[r²SCAN] rhombohedral Ni3PtAl4 (R3): computed band gap with spin-orbit coupling = 0.00 eV
[r2SCAN+rVV10] Ba3GeO(010) with a Rh2O3(100) overlayer: work of separation = 2.34 J/m², shortest distance across = 2.08 Å
[GGA-PBEsol] monoclinic Zr4NiS8 (C2/m): density of states within about 0.4 eV of the Fermi level = 0.337 states/eV per atom, shear modulus (Hill average) = 40.46 GPa, Young's modulus (Hill average) = 101.2 GPa, Poisson's ratio (Hill average) = 0.251, longitudinal speed of sound in a polycrystal = 5.181 km/s, transverse speed of sound in a polycrystal = 2.989 km/s
[r²SCAN] monoclinic InBiS2 (P2/c), on the lattice of AlBiS2: density of states within about 0.2 eV of the Fermi level = 0.106 states/eV per atom
[HSE06 with spin–orbit coupling] tetragonal CsNaS (P4/nmm), p-type carriers: highest power factor over relaxation time (300 K) = 9.2 ×10¹⁰ W/(m K² s), highest power factor over relaxation time (600 K) = 26 ×10¹⁰ W/(m K² s), highest power factor over relaxation time (900 K) = 34 ×10¹⁰ W/(m K² s)
[r2SCAN+rVV10 shifted to the HSE06 gap] C18H38N4O7 (C2): refractive index at long wavelengths = 1.57, electronic permittivity = 2.46, refractive index at 589 nm = 1.58, birefringence at long wavelengths = 0.047, birefringence at 589 nm = 0.048, Abbe number = 61
[r²SCAN] orthorhombic PtSnO4 (Cmmm): nearest neighbours (Pt–O) = 1.99 Å, nearest neighbours (Sn–O) = 2.05 Å
[r²SCAN] tetragonal La2CuZn4Si3 (P-4m2): plasma frequency = 2.79 eV, rms Fermi velocity = 5.30 ×10⁵ m/s, resistivity times mean free path = 38.3 ×10⁻¹⁶ Ω m², lowest plasma frequency = 1.43 eV, highest plasma frequency = 3.26 eV, resistivity times mean free path along best axis = 29.2 ×10⁻¹⁶ Ω m²
[r2SCAN shifted to the HSE06 gap] rhombohedral BaPt(BO3)2 (R-3): refractive index at long wavelengths = 1.97, electronic permittivity = 3.90, refractive index at 589 nm = 2.03, birefringence at long wavelengths = 0.175, birefringence at 589 nm = 0.208, Abbe number = 22
[r2SCAN+D3] L10 FePt: spin moment of Fe = 3.27 μB, spin moment of Pt = 0.40 μB [observed: ordered moment 2.8 μB (for Fe, by neutron diffraction, on a bulk sample)]
[r²SCAN] hexagonal ScCu3Zn2 (P63/mmc): interband ε2 (3 eV) = 9.6, interband ε2 (5 eV) = 6.2
[r²SCAN] tetragonal ZrTiAuIn (P4mm): resistivity times mean free path along worst axis = 22.4 ×10⁻¹⁶ Ω m², spin polarisation of current = 3 %
[r²SCAN] tetragonal Mg4TiRh5 (P4/mmm): electrons per atom (filled shells, Ti 3d) = 2.7, band centre from the Fermi level (filled shells, Ti 3d) = -2.81 eV, electrons per atom (filled shells, Rh 4d) = 8.7, band centre from the Fermi level (filled shells, Rh 4d) = -2.18 eV
[r2SCAN+U] CaLaCrTaO6 (Pc): energy of formation = -3.21 eV per atom
[r2SCAN with spin–orbit coupling] SrAg2SnS4 (I222), holes (remark: The undoped crystal's own electrons and holes change the coefficient by 10 μV/K or more up to 10¹⁸ per cm³ at 600 K and up to 10¹⁹ at 900 K, and the second set's often at heavier doping and lower temperature too. Those values hang on the gap, and on giving electrons and holes the same relaxation time. r2SCAN usually makes a gap too narrow. HSE06 gives these bands a gap of 1.11 eV): highest power factor over relaxation time (300 K) = 3.2 ×10¹⁰ W/(m K² s), highest power factor over relaxation time (600 K) = 8.7 ×10¹⁰ W/(m K² s), highest power factor over relaxation time (900 K) = 15 ×10¹⁰ W/(m K² s)
[r²SCAN] orthorhombic Ni2Ir (Immm): elastic constant (C11) = 449 GPa, elastic constant (C12) = 200 GPa, elastic constant (C13) = 127 GPa, elastic constant (C22) = 334 GPa, elastic constant (C23) = 186 GPa, elastic constant (C33) = 458 GPa
[DFT-LDA] hexagonal SiGe(0001) (P-6m2), 19.3 Å film, hydrogen-capped: surface electron affinity = 3.94 eV
[HISS] monoclinic C10H8N2S2 (P21/c), at 4 GPa (remark: doubtful): mean electron mass = 0.95 electron masses
[r²SCAN] rhombohedral Sr4SnO6 (R-3c), at 600 K: frequency below which heat is carried in 100 nm grains (50%) = 69 cm-1, frequency below which heat is carried in 100 nm grains (90%) = 248 cm-1
[r²SCAN] tetragonal Ca2Ni4AlP3 (P-4m2): energy of formation = -0.84 eV per atom
[r²SCAN] orthorhombic SrIrAl4 (Pmma) (remark: metallic, and in good metals electrons carry most of the heat): bulk over shear modulus = 1.45, longitudinal sound speed = 5.00 km/s, transverse sound speed = 3.00 km/s, mean sound speed = 3.31 km/s, Debye temperature = 364 K, minimum lattice thermal conductivity = 0.83 W/(m K)
[r²SCAN] Zr6P5 (C2/m): reflectance (450 nm) = 42 %, reflectance (550 nm) = 55 %, reflectance (633 nm) = 58 %, reflectance (650 nm) = 59 %
[HSEsol+SOC] tetragonal HfGeSe(100) (P4/nmm), 7.4 Å film: computed smallest direct gap = 0.169 eV
[r2SCAN+rVV10] As2O5(100) with a cubic CdSe(100) overlayer: shortest distance across = 2.08 Å